DFT results

* diiridium phosphide (Fm3̄m, #225): SevenNet-0 (machine-learned potential) volume per atom 14.6 A^3/atom [measured: volume 14.19 Å³/atom (diffraction)]
* ZrPdCuBi (F-43m): r2SCAN meta-GGA magnetic moment per atom 0.00 μB per atom
* TaNBr (P21/m): r2SCAN+rVV10 magnetic moment per atom 0.00 μB per atom
* tetragonal platinum monosulfide, -1.5% biaxial strain in the (001) plane: r2SCAN meta-GGA out-of-plane strain ε⊥ for the (001) orientation 1.216 %
* matlockite-type BaFI: r2SCAN meta-GGA me* 0.48 m₀
* Li₄PdCd₃ (I4/mmm, #139): r2SCAN meta-GGA shear modulus μ 16 GPa, modulus of elasticity 43 GPa
* silicon containing 10^19.3 boron atoms per cm³ and grown at 1200 °C: HSE (25% exact exchange in Si, 33% in Ge) defect energies with mass action common logarithm of the number of holes per cubic centimeter 19.30, solid solubility as log10(atoms/cm³) 19.68, chemical potential excess over saturation -0.172 eV
* ZnNiTe (F4̄3m, #216): r2SCAN+rVV10 density 8.03 g/cm3, formation energy with respect to competing phases 156 meV per atom, atomisation energy per atom 3.23 eV/atom, N(EF) 0.26 per eV per atom
* SiSn(101̄0) (P6₃mc, #186), 11.1 Å film, hydrogen-capped: DFT (PBEsol) CBM depth below vacuum 3.71 eV
* germanium monotelluride (Pnma, #62): r2SCAN+D4 interlayer slip barrier per unit area 3.16 meV/Å²
* WSSe (P3̄m1, #164), sheet, 3 layers: PET-OMat-S+D3(BJ) (machine-learned potential) cleavage energy Ecl 0.55 J m-2
* NbRuAs (P6̄2m, #189): r2SCAN meta-GGA E_f -0.49 eV/atom